Calculated properties

Zr₅Si₃ (space group I4/mcm, #140) by r2SCAN → volume 19.1 Å³ per atom; vs experimental value: Zr5Si3 (P63/mcm): volume = 18.71 Å³/atom (diffraction)
Zr₂Si (dizirconium silicide) (space group I4/mmm, #139) by r2SCAN → volume 19.5 Å³ per atom; vs experimental value: Zr2Si (I4/mcm): volume = 19.39 Å³/atom (diffraction)
MnRhPuO₆ (space group C2/c, #15) by r2SCAN+U → volume 11.4 Å³ per atom
PtS₂ (platinum(IV) sulfide) (space group P6₃mc, #186) by PET-MAD-S 1.6+D3(BJ) (machine-learned potential) → volume 18.9 Å³ per atom; vs experimental value: PtS2 (P-3m1): volume = 18.26 Å³/atom (diffraction)
PdCuSn₄ (space group P4/mmm, #123), under uniaxial strain of +1.5% in the [001] direction by PET-OMat-S (machine-learned potential) → volume 23.2 Å³ per atom
Mn2CoGe (space group F-43m), -1% biaxial strain in the (001) plane by LDA → volume 10.9 Å³ per atom
chalcopyrite ZnSiSb₂ by r2SCAN+D3(BJ)-ATM → volume 27.1 Å³ per atom
SrCu₂SnSe₄ (copper strontium tin selenide) (space group I222, #23) by r2SCAN+rVV10 → volume 24.9 Å³ per atom
Sn₄SiCGe₄ (space group P1, #1), at 4 gigapascals by PBEsol → volume 22.5 Å³ per atom
PdGeTe₃ (space group C2/m, #12) by r2SCAN+rVV10 → volume 30.2 Å³ per atom
BaMg2Cu2 (space group I4/mmm), +0.75% uniaxial strain along [001] by PET-OMat-S (machine-learned potential) → volume 23.9 Å³ per atom
SrMgAu₂ (space group P4/mmm, #123) by r2SCAN → volume 22.5 Å³ per atom
C13H10N4S (space group C2/c) by r2SCAN+rVV10 → volume 10.4 Å³ per atom
Ta₃W₂ (space group I4/mmm, #139) by PBEsol → volume 16.7 Å³ per atom
SnTa₂Te₄ (space group P2₁/c, #14) by r2SCAN+rVV10 → volume 28.0 Å³ per atom
Cd₇HgS₇Se (space group R3m, #160) by r2SCAN → volume 26.0 Å³ per atom